Q: What does DFT (r2SCAN) give for Ag7TaS6 (space group Cm, No. 8)?
A: The energy separation between the two highest valence bands is 0.25 eV.

Q: What does DFT (r2SCAN) give for Dy3Pt2Ga9 (space group Immm, No. 71)?
A: The lightness (L*) is 80, the redness (a*) is 1, the b* coordinate in CIELAB colour space is 0.00 and the CIE 1976 a,b chroma is 1.

Q: What does r²SCAN+rVV10 give for BaSrMgTe3 (space group Pnma)?
A: The lattice vibrational free energy at 50 K is 19 meV/atom, the lattice vibrational free energy at 100 K is 12 meV/atom, the lattice vibrational free energy at 200 K is -18 meV/atom, the lattice vibrational free energy at 298 K is -59 meV/atom, the lattice vibrational free energy at 600 K is -229 meV/atom and the lattice vibrational free energy at 1000 K is -514 meV/atom.

Task: estimate the r²SCAN+rVV10 result for Cmc2_1 Bi2SiO5(100) with a C2/m NbSb2(001) overlayer (remark: this method failed a lab check: work of separation).
Answer: ideal work of separation 2.47 J/m^2

Q: What does mBJ give for ordered Cd0.4Hg0.4Zn0.2S (space group I-4m2, No. 119)?
A: The calculated smallest valence-to-conduction band gap at the same k-point is 1.786 eV.

Task: estimate the hybrid DFT (HSE06) result for the (001) surface of Zn5TeSe4 (space group I-4m2) (ending in half a plane of Zn over Te, from the bulk band edges).
Answer: surface ionization potential (IP) 5.49 eV

Task: estimate the HSEsol result for Ag2CuTaTe4 (space group P-42m, No. 111) (remark: without LO-TO splitting).
Answer: top zone-centre optical mode 218 cm⁻¹

Task: estimate the DFT (r2SCAN) result for TaNi9Al2 (space group P4/mmm).
Answer: G-modulus 107 GPa, Young's modulus (Y) 275 GPa, negative ratio of transverse to axial strain 0.29, crystal density 9.36 g/cm3, bulk modulus (K) 216 GPa and universal anisotropy index A^U 0.86

Q: What does r²SCAN+rVV10 give for SbF3 (space group Ama2, No. 40)?
A: The principal component of the electric field gradient at the antimony site is -35.8 ×10²¹ V/m², the antimony electric field gradient (EFG) asymmetry parameter is 0.03, the absolute value of the nuclear quadrupole coupling constant of antimony is 470 MHz and the highest pure quadrupole resonance frequency of antimony is 141 MHz.
In the lab, it shows a field gradient asymmetry of 0.052 (for Sb, at 298 K, by nuclear quadrupole resonance) and a quadrupole coupling of 527.1 MHz (for Sb, for ¹²¹Sb, at 298 K, by nuclear quadrupole resonance).

Q: What does DFT (r2SCAN) give for Zr6AgZn5 (space group Immm)?
A: The principal component of the electric field gradient at the silver site is -0.38 ×10²¹ V/m² and the silver electric field gradient (EFG) asymmetry parameter is 0.58.

Task: estimate the DFT (r2SCAN) result for Ag3(AsO4)2 (space group P2_1/c, No. 14) (absolute temperature 300 K).
Answer: cutoff frequency for 50% of the phonon heat transport in 100 nm grains 51 cm⁻¹ and cutoff frequency for 90% of the phonon heat transport in 100 nm grains 172 cm⁻¹

Q: What does r²SCAN+rVV10 give for I-42d ZnSnSb2(110) deposited on P-4m2 HgCdTe2(112) [zincblende (110)], lattice match 4 (remark: not checked against measurements)?
A: The ΔEv (ZnSnSb2 relative to HgCdTe2) is 0.37 eV and the ΔEc (ZnSnSb2 relative to HgCdTe2) is 0.37 eV.

Task: estimate the DFT (r2SCAN) result for Rb6BaPb8O12 (space group R3, No. 146).
Answer: atomic volume 24.8 A^3/atom

Q: What does r²SCAN+D3(BJ) give for In2SSe2 (space group R-3m)?
A: The atomic volume is 24.5 A^3/atom.

Task: estimate the hybrid DFT (HSE06) result for Nb2CoIrSi2 (space group P-4m2, No. 115) ((2+2) SL).
Answer: Hill-averaged shear modulus GH 107.5 GPa, isotropic Young's modulus in the Voigt–Reuss–Hill (VRH) scheme 277.7 GPa, Poisson's ratio (Voigt–Reuss–Hill average) 0.291, vL (polycrystal) 6.484 km s⁻¹, transverse sound velocity vt of the polycrystalline aggregate 3.520 km s⁻¹ and Debye temperature ΘD from the average sound velocity 466.7 K

Q: What does r²SCAN+rVV10 give for Y8Sb4AsSe3 (space group R-3m, No. 166)?
A: The atomic volume is 26.6 A^3/atom.